{"compound": "Ca₂Cu₄ZnSi₃", "space_group": "P-4m2", "method": "r²SCAN", "lattice constant a [angstrom]": 4.063, "cell length c [angstrom]": 9.859}
{"compound": "GaAlN₂", "space_group": "P-4m2", "system": "-0.8% biaxial strain in the (001) plane", "method": "r²SCAN", "lattice constant a [angstrom]": 3.115, "cell length c [angstrom]": 8.932, "crystal density [g/cc]": 4.780, "mean NN distance [angstrom]": 1.908, "shortest bond length from Ga to its first coordination sphere [angstrom]": 1.939, "longest center-to-vertex distance in the Ga coordination polyhedron [angstrom]": 1.945}
{"compound": "La4PdAg3", "space_group": "P4/mmm", "system": "Pt substituting for Ag (14-fold site), 1 in 12", "method": "r²SCAN", "lattice constant a [angstrom]": 3.759, "cell length c [angstrom]": 15.08, "average distance from the impurity site to the 14 nearest atoms [angstrom]": 3.472, "ΔV_atom/V_atom [%]": -1.114}
{"compound": "Zr₂IrRu₃", "space_group": "R-3m", "system": "-0.75% biaxial strain in the (0001) plane", "method": "r²SCAN", "lattice constant a [angstrom]": 5.102, "cell length c [angstrom]": 13.08, "crystal density [g/cc]": 11.46, "mean NN distance [angstrom]": 2.714, "shortest bond length from Ru to its first coordination sphere [angstrom]": 2.551, "longest center-to-vertex distance in the Ru coordination polyhedron [angstrom]": 2.630}
{"compound": "Sr₂AuAsO₆", "space_group": "C2/m", "method": "HSE06", "lattice constant a [angstrom]": 10.65, "b-axis lattice constant [angstrom]": 5.272, "cell length c [angstrom]": 5.053, "crystal density [g/cc]": 6.850, "mean NN distance [angstrom]": 1.982, "∠(a, c) of the conventional cell [deg]": 111.8}
{"compound": "β-MoB", "space_group": "Cmcm", "system": "-1.6% uniaxial strain along [010]", "method": "r²SCAN", "lattice constant a [angstrom]": 3.161, "b-axis lattice constant [angstrom]": 8.360, "cell length c [angstrom]": 3.097, "crystal density [g/cc]": 8.666, "mean NN distance [angstrom]": 2.085, "shortest bond length from B to its first coordination sphere [angstrom]": 1.849, "expt.": "MoB (Cmcm): a = 3.142, b = 8.496, c = 3.072 Å (on the paper's own axes); unstrained MoB (β, Cmcm): density = 8.4 g/cm³"}
{"compound": "α-CsPbCl₃", "method": "PBEsol", "lattice constant a [angstrom]": 5.604, "crystal density [g/cc]": 4.212, "mean NN distance [angstrom]": 3.034, "shortest bond length from Cs to its first coordination sphere [angstrom]": 3.963, "longest center-to-vertex distance in the Cs coordination polyhedron [angstrom]": 3.963, "expt.": "a = 5.599 Å (cubic perovskite, above 47 C), density = 4.168 g/cm³ (cubic perovskite, 323 K, X-ray)"}
{"compound": "Sc₂Co", "space_group": "I4/mcm", "method": "r²SCAN+rVV10", "lattice constant a [angstrom]": 6.302, "cell length c [angstrom]": 5.601, "expt.": "a = 6.377, c = 5.618 Å (X-ray diffraction)"}
{"compound": "HfAuIn", "space_group": "P-6m2", "method": "r²SCAN", "lattice constant a [angstrom]": 4.684, "cell length c [angstrom]": 3.148}
{"compound": "HfPt₂S₂Se₄", "space_group": "C2/m", "method": "r²SCAN+D3(BJ)", "lattice constant a [angstrom]": 13.57, "b-axis lattice constant [angstrom]": 3.678, "cell length c [angstrom]": 8.209, "crystal density [g/cc]": 7.960, "mean NN distance [angstrom]": 2.483, "∠(a, c) of the conventional cell [deg]": 105.0}
{"compound": "Sn3GeSe4", "space_group": "Pm", "method": "r²SCAN+rVV10", "lattice constant a [angstrom]": 4.574, "b-axis lattice constant [angstrom]": 4.043, "cell length c [angstrom]": 11.42, "crystal density [g/cc]": 5.857, "mean NN distance [angstrom]": 2.679, "∠(a, c) of the conventional cell [deg]": 90.19}
{"compound": "Ge2AsP", "space_group": "Amm2", "method": "r²SCAN", "lattice constant a [angstrom]": 15.28, "b-axis lattice constant [angstrom]": 5.126, "cell length c [angstrom]": 5.868, "crystal density [g/cc]": 5.447, "mean NN distance [angstrom]": 2.440}